First-principles data

Formula	Space group	Case	Functional	Result	lab value
MoN	R3m	-	PBEsol+DMFT	electronic heat capacity coefficient γ 1.982 mJ/(mol K²)	-
Y6Co2Cu	Immm	-	r2SCAN	energy above hull 45 meV/atom; cohesive energy 4.29 eV/atom; states at Fermi level 0.85 per eV per atom; unenhanced Sommerfeld coefficient 18.00 mJ/(mol K²); density 5.43 g/cm³	-
Rh2CuAl3	P3m1	-	PBEsol+DMFT	electronic heat capacity coefficient γ 9.558 mJ/(mol K²)	-
NiAuBi2	P-3m1	-	r2SCAN	energy above hull 0.0 meV/atom; cohesive energy 3.17 eV/atom; states at Fermi level 0.43 per eV per atom; unenhanced Sommerfeld coefficient 4.08 mJ/(mol K²); density 12.45 g/cm³; formation energy with spin-orbit coupling 0.051 eV/atom	-
YPd2Au3	Imm2	-	r2SCAN	energy above hull 0.0 meV/atom; cohesive energy 4.39 eV/atom; states at Fermi level 0.21 per eV per atom; unenhanced Sommerfeld coefficient 3.00 mJ/(mol K²); density 13.42 g/cm³; formation energy with spin-orbit coupling -0.634 eV/atom	-
CuAl2-type FeGe2	-	-	r2SCAN	isochoric heat capacity (50 K) 17.4 J/(mol K); isochoric heat capacity (100 K) 45.6 J/(mol K); isochoric heat capacity (200 K) 65.1 J/(mol K); isochoric heat capacity (298 K) 70.2 J/(mol K); isochoric heat capacity (600 K) 73.5 J/(mol K); isochoric heat capacity (1000 K) 74.4 J/(mol K)	-
Ca2Ni4InGe3	P-4m2	-	r2SCAN	energy above hull 50 meV/atom; cohesive energy 4.15 eV/atom; states at Fermi level 0.57 per eV per atom; unenhanced Sommerfeld coefficient 13.4 mJ/(mol K²); density 6.35 g/cm³	-
Tm2Ni3B6	Cmmm	-	r2SCAN	energy above hull 0.0 meV/atom; states at Fermi level 0.33 per eV per atom; unenhanced Sommerfeld coefficient 8.6 mJ/(mol K²); density 8.59 g/cm³; net moment without 4f moments 0.50 μB per formula unit	-
Y2Rh3AuHg2	Pmmm	-	a learned potential, quasi-harmonic to first order, at constant pressure, without any electrons' part, on a structure that the potential relaxed and DFT didn't	heat capacity at constant pressure at 300 K by a learned potential 197.6 J/(mol K)	-
MoSnSSe3	P3m1	at 1.5 GPa	PBEsol+DMFT	electronic heat capacity coefficient γ 6.066 mJ/(mol K²)	-
CaIr2P	I41/amd	-	r2SCAN	energy above hull 0.0 meV/atom; cohesive energy 5.81 eV/atom; states at Fermi level 0.20 per eV per atom; unenhanced Sommerfeld coefficient 1.92 mJ/(mol K²); density 10.94 g/cm³; formation energy with spin-orbit coupling -0.851 eV/atom	-
Mg2NbB6	P6/mmm	-	r2SCAN	energy above hull 0.0 meV/atom; cohesive energy 5.64 eV/atom; states at Fermi level 0.16 per eV per atom; unenhanced Sommerfeld coefficient 3.33 mJ/(mol K²); density 4.09 g/cm³	-
Ho3Cu4Si4	Immm	-	r2SCAN	energy above hull 0.0 meV/atom; states at Fermi level 0.20 per eV per atom; unenhanced Sommerfeld coefficient 5.2 mJ/(mol K²); density 7.92 g/cm³	-
MnFe6Ge	P-6m2	-	r2SCAN	energy above hull 127 meV/atom; cohesive energy 4.33 eV/atom; states at Fermi level 0.52 per eV per atom; unenhanced Sommerfeld coefficient 9.76 mJ/(mol K²); density 7.91 g/cm³	-
Hf2FeCoIr2Ga2	P-4m2	-	r2SCAN	energy above hull 128 meV/atom; cohesive energy 5.87 eV/atom; states at Fermi level 0.30 per eV per atom; unenhanced Sommerfeld coefficient 5.60 mJ/(mol K²); density 13.94 g/cm³; formation energy with spin-orbit coupling -0.620 eV/atom	-
Sr2Cu6Al3	R-3c	-	r2SCAN	energy above hull 73 meV/atom; cohesive energy 3.62 eV/atom; states at Fermi level 0.33 per eV per atom; unenhanced Sommerfeld coefficient 8.6 mJ/(mol K²); density 5.46 g/cm³	-
WNi3	Pmmn	-	r2SCAN	energy above hull 0.0 meV/atom; cohesive energy 5.55 eV/atom; states at Fermi level 0.63 per eV per atom; unenhanced Sommerfeld coefficient 5.96 mJ/(mol K²); density 12.91 g/cm³; formation energy with spin-orbit coupling -0.062 eV/atom	-
Hf(P2S6)2	I41/a	-	r2SCAN	vibrational entropy (50 K) 58 J/(mol K); vibrational entropy (100 K) 155 J/(mol K); vibrational entropy (200 K) 326 J/(mol K); vibrational entropy (298 K) 459 J/(mol K); vibrational entropy (600 K) 726 J/(mol K); vibrational entropy (1000 K) 937 J/(mol K)	-
ScHf5	Cm	-	r2SCAN	energy above hull 6 meV/atom; cohesive energy 5.97 eV/atom; states at Fermi level 0.64 per eV per atom; unenhanced Sommerfeld coefficient 9.00 mJ/(mol K²); density 11.51 g/cm³; formation energy with spin-orbit coupling -0.002 eV/atom	-
pyrolusite (MnO2)	-	-	r²SCAN+U	vibrational entropy (50 K) 0.6 J/(mol K); vibrational entropy (100 K) 5.1 J/(mol K); vibrational entropy (200 K) 21.6 J/(mol K); vibrational entropy (298 K) 39.3 J/(mol K); vibrational entropy (600 K) 81.6 J/(mol K); vibrational entropy (1000 K) 117.3 J/(mol K)	standard entropy 53.1 J/(mol K) (298.15 K, evaluated compilation)
Rh3Mg2In	P-3m1	-	PBEsol+DMFT	electronic heat capacity coefficient γ 6.390 mJ/(mol K²)	-
V12Cr	R-3m	-	r2SCAN	energy above hull 90 meV/atom; cohesive energy 4.49 eV/atom; states at Fermi level 0.69 per eV per atom; unenhanced Sommerfeld coefficient 21.1 mJ/(mol K²); density 6.20 g/cm³	-
Zr6C5	C2/m	-	r2SCAN	energy above hull 0.0 meV/atom; cohesive energy 7.54 eV/atom; states at Fermi level 0.23 per eV per atom; unenhanced Sommerfeld coefficient 6.1 mJ/(mol K²); density 6.39 g/cm³	-
NiIr2Cu3	Pmmm	-	PBEsol+DMFT	electronic heat capacity coefficient γ 13.704 mJ/(mol K²)	-
YRhTiO5	Pbam	-	PET-MAD, harmonic, on a structure that the potential relaxed and DFT didn't	ratio of the lowest phonon gap's upper edge to its lower (1 if there is no gap) by a learned potential 1.02; zero-point energy by a learned potential 68.9 meV per atom; vibrational entropy at 298 K by a learned potential 145.6 J/(mol K)	-
TiTa2Mn3	P4/mmm	-	PBEsol+DMFT	electronic heat capacity coefficient γ 18.600 mJ/(mol K²)	-
LaTiGe	I4/mmm	-	r2SCAN	energy above hull 10 meV/atom; cohesive energy 4.89 eV/atom; states at Fermi level 0.48 per eV per atom; unenhanced Sommerfeld coefficient 3.39 mJ/(mol K²); density 5.99 g/cm³	-
KIn(SeO3)2	Pnma	-	r2SCAN	isochoric heat capacity (50 K) 48 J/(mol K); isochoric heat capacity (100 K) 103 J/(mol K); isochoric heat capacity (200 K) 163 J/(mol K); isochoric heat capacity (298 K) 195 J/(mol K); isochoric heat capacity (600 K) 231 J/(mol K); isochoric heat capacity (1000 K) 242 J/(mol K)	-
Na2Ag3Cl8	C2/m	-	r²SCAN+rVV10	isochoric heat capacity (50 K) 134 J/(mol K); isochoric heat capacity (100 K) 233 J/(mol K); isochoric heat capacity (200 K) 295 J/(mol K); isochoric heat capacity (298 K) 311 J/(mol K); isochoric heat capacity (600 K) 321 J/(mol K); isochoric heat capacity (1000 K) 322 J/(mol K)	-
Ca7Ge6	Pnma	-	r2SCAN	energy above hull 14 meV/atom; cohesive energy 3.65 eV/atom; states at Fermi level 0.42 per eV per atom; unenhanced Sommerfeld coefficient 13.0 mJ/(mol K²); density 3.57 g/cm³	-
Ca2PdScO6	P21/c	-	r2SCAN	energy above hull 58 meV/atom; cohesive energy 5.34 eV/atom; states at Fermi level 0.47 per eV per atom; unenhanced Sommerfeld coefficient 11.0 mJ/(mol K²); density 4.59 g/cm³	-
Ca2Rh2Tl3	C2/m	-	r2SCAN	energy above hull 4 meV/atom; cohesive energy 3.42 eV/atom; states at Fermi level 0.36 per eV per atom; unenhanced Sommerfeld coefficient 6.02 mJ/(mol K²); density 9.27 g/cm³; formation energy with spin-orbit coupling -0.410 eV/atom	-